Within r²SCAN+rVV10, Tl2Mg3Te4 (space group Ibam) is found to have a mass density of 5.50 g/cc and a cohesive energy of the solid of 2.99 eV per atom.
Measurements on NaI (Fm-3m) find a volume of 33.90 Å³/atom (diffraction). Within DFT-LDA, NaI (space group Fm-3m) is found to have a cell volume per atom of 31 Å3/atom.
Within DFT-LDA, YScIn2N4 (space group P4mm, no. 99) (remark: doubtful: it includes the strain energy of another functional's geometry) is found to have a ΔE_f of -1.1 eV per atom.
Within derived from G0W0@r²SCAN, NaSnTeI (space group Pmm2, no. 25) is found to have a calculated E_g (G0W0) of 0.91 eV.
Within r2SCAN meta-GGA, Li2NbSbO6 (space group P-1, no. 2) is found to have a static ε_r of 14.
ZrBeB (space group P63/mmc, no. 194) was studied in r2SCAN meta-GGA, where its mass density equals 5.24 g/cc, its cohesive energy of the solid equals 5.86 eV per atom and its electronic DOS g(E_F) equals 0.36 per eV per atom.
Within r2SCAN meta-GGA, LaPd2As2 (space group I4/mmm, no. 139) is found to have a ΔE_f of -1.0 eV per atom.
Within r2SCAN meta-GGA, gamma-TiAl (space group P4/mmm, no. 123) is found to have a cell volume per atom of 16 Å3/atom.
Within PET-OMat-S (machine-learned potential), Pb3SSeTe (space group P3m1) (remark: without LO-TO splitting) is found to have a highest Γ-point phonon frequency of 173 1/cm.
Within r2SCAN meta-GGA, NaNb3S6 (space group P-31m, no. 162) (wavelength: 555, thickness: 200) is found to have a lowest principal plasma energy of 0.22 eV, an ω_p,mid/ω_p,max (principal values) of 1, a power reflection coefficient at 555 nm of 24 %, a localized surface plasmon resonance quality factor −ε_1/ε_2 at 555 nm of 0.00, a lightness index L* of 56 and a CIELAB red–green component of -3.
Within r2SCAN meta-GGA, Sr2MgIrO6 (space group C2/m, no. 12) is found to have a maximum local moment m_max of 1.12 μ_B, a saturation magnetisation μ_0M_s of 0.00 T and a lowest energy among non-FM spin configurations, referenced to FM of -79 meV per magnetic atom.
Within HSE06+D3, In(NH3)(NH2)F2 (space group Cm) is found to have a cell volume per atom of 9 Å3/atom.